DFT results

orthorhombic cadmium sulfate (CdSO4) (Cmcm) by PET-OMAD-S (machine-learned potential) → lowest optical phonon at the zone centre (negative if imaginary) 46.50 cm⁻¹, mean linear thermal expansion coefficient at 300 K 8.995 10⁻⁶/K, mean Grüneisen parameter at 300 K 0.688, heat capacity at constant pressure at 300 K 103.02 J/(mol K), entropy at 298.15 K 126.30 J/(mol K) [experiment: CdSO4 (orthorhombic, Pmn21): standard entropy = 123 J/(mol K) (298 K); CdSO4 (α): heat capacity = 99.6 J/(mol K) (298 K)]
monoclinic SnPtS₄ (P2/m) by PBEsol → lowest optical phonon at the zone centre (negative if imaginary) 52.05 cm⁻¹, mean linear thermal expansion coefficient at 300 K 8.166 10⁻⁶/K, mean Grüneisen parameter at 300 K 1.171, heat capacity at constant pressure at 300 K 137.94 J/(mol K), entropy at 298.15 K 185.58 J/(mol K)
InScO3 (R3c) by r2SCAN → lowest optical phonon at the zone centre (negative if imaginary) 145.3 cm⁻¹, mean linear thermal expansion coefficient at 300 K 5.906 10⁻⁶/K, thermal expansion coefficient across the c axis at 300 K 5.698 10⁻⁶/K, thermal expansion coefficient along the c axis at 300 K 6.320 10⁻⁶/K, mean Grüneisen parameter at 300 K 1.204, heat capacity at constant pressure at 300 K 98.30 J/(mol K)
orthorhombic HfNiSi (Pnma) by PBEsol → lowest optical phonon at the zone centre (negative if imaginary) 109.3 cm⁻¹, mean linear thermal expansion coefficient at 300 K 7.933 10⁻⁶/K, mean Grüneisen parameter at 300 K 1.690, heat capacity at constant pressure at 300 K 68.34 J/(mol K), entropy at 298.15 K 82.89 J/(mol K)
marcasite iron disulfide (FeS2) (Pnnm) by PBEsol → lowest optical phonon at the zone centre (negative if imaginary) 209.0 cm⁻¹, mean linear thermal expansion coefficient at 300 K 7.181 10⁻⁶/K, mean Grüneisen parameter at 300 K 1.457, heat capacity at constant pressure at 300 K 60.90 J/(mol K), entropy at 298.15 K 50.58 J/(mol K) [experiment: heat capacity = 62.39 J/(mol K) (marcasite, 298 K), standard entropy = 53.9 J/(mol K) (marcasite, 298 K); FeS2 (Pa-3): linear thermal expansion coefficient = 12.5 10⁻⁶/K (powder, 298 to 773 K, neutron diffraction); FeS2 (pyrite, Pa-3): Grüneisen parameter = 1.47]
cubic MgLa₂Al (Fm-3m) by PBEsol → lowest optical phonon at the zone centre (negative if imaginary) 123.4 cm⁻¹, mean linear thermal expansion coefficient at 300 K 11.85 10⁻⁶/K, mean Grüneisen parameter at 300 K 1.077, heat capacity at constant pressure at 300 K 98.84 J/(mol K), entropy at 298.15 K 160.56 J/(mol K)
orthorhombic Mo₂RhIr (Pmmm) by PET-OMAD-S (machine-learned potential) → lowest optical phonon at the zone centre (negative if imaginary) 116.0 cm⁻¹, mean linear thermal expansion coefficient at 300 K 7.758 10⁻⁶/K, mean Grüneisen parameter at 300 K 2.355, heat capacity at constant pressure at 300 K 96.28 J/(mol K), entropy at 298.15 K 130.80 J/(mol K)
In5P4As (Imm2) by PBEsol → lowest optical phonon at the zone centre (negative if imaginary) 47.83 cm⁻¹, mean linear thermal expansion coefficient at 300 K 4.015 10⁻⁶/K, mean Grüneisen parameter at 300 K 0.529, heat capacity at constant pressure at 300 K 229.1 J/(mol K), entropy at 298.15 K 340.2 J/(mol K)
cubic CaAg₂In (Fm-3m) by PBEsol → lowest optical phonon at the zone centre (negative if imaginary) 70.93 cm⁻¹, mean linear thermal expansion coefficient at 300 K 25.99 10⁻⁶/K, mean Grüneisen parameter at 300 K 2.588, heat capacity at constant pressure at 300 K 104.20 J/(mol K), entropy at 298.15 K 187.80 J/(mol K)
tetragonal In₄P₂AsSb (P-4m2) by PBEsol → lowest optical phonon at the zone centre (negative if imaginary) 38.48 cm⁻¹, mean linear thermal expansion coefficient at 300 K 4.974 10⁻⁶/K, mean Grüneisen parameter at 300 K 0.612, heat capacity at constant pressure at 300 K 187.60 J/(mol K), entropy at 298.15 K 297.60 J/(mol K)
tetragonal Al₅AsSb₄ (I-4m2) by PBEsol → lowest optical phonon at the zone centre (negative if imaginary) 51.10 cm⁻¹, mean linear thermal expansion coefficient at 300 K 2.926 10⁻⁶/K, mean Grüneisen parameter at 300 K 0.369, heat capacity at constant pressure at 300 K 226.8 J/(mol K), entropy at 298.15 K 331.0 J/(mol K)
magnesite (magnesium carbonate) (MgCO3), under 10 GPa pressure by PBEsol → lowest optical phonon at the zone centre (negative if imaginary) 222.9 cm⁻¹, mean linear thermal expansion coefficient at 300 K 7.142 10⁻⁶/K, mean Grüneisen parameter at 300 K 1.184, heat capacity at constant pressure at 300 K 72.90 J/(mol K), entropy at 298.15 K 58.45 J/(mol K) [experiment: MgCO3 (R-3c) at ambient pressure: heat capacity = 75.5 J/(mol K) (298.15 K, evaluated table of thermochemical data), standard entropy = 65.7 J/(mol K) (298 K); MgCO3 (calcite type, R-3c) at ambient pressure: linear thermal expansion coefficient = 11 10⁻⁶/K (mean, one-third of volume expansion); MgCO3 (magnesite, R-3c) at ambient pressure: Grüneisen parameter = 1.4 (macroscopic thermodynamic value)]